When B2 CoAl [Pm$\bar{3}$m] is calculated with DFT-PBEsol, the average DOS within approximately ±0.2 eV of the Fermi level is 0.420 states/eV per atom, the mean carrier speed at the Fermi energy is 3.210 10⁵ m/s, the unscreened plasma energy averaged over polarisation directions is 4.028 eV and the product of resistivity and electron mean free path, averaged over directions is 17.07 10⁻¹⁶ Ω m².
We ran a Pourbaix diagram (r²SCAN+rVV10, with tabulated energies of ions and oxides) on defect chalcopyrite HgGa$_{2}$Se$_{4}$ [I$\bar{4}$] and found that its worst-case fractional loss of atoms except O and H by dissolution or volatilisation at pH 1 for potentials from −0.7 to 0.7 V is 86 %, its volume of oxygen-bearing solid products relative to the original volume at the maximum Pourbaix decomposition energy (pH 1, −0.7 to 0.7 V) is 0.0 and its max. ΔG$_{pbx}$ (pH 1, −0.7 to 0.7 V) is 0.67 eV atom⁻¹.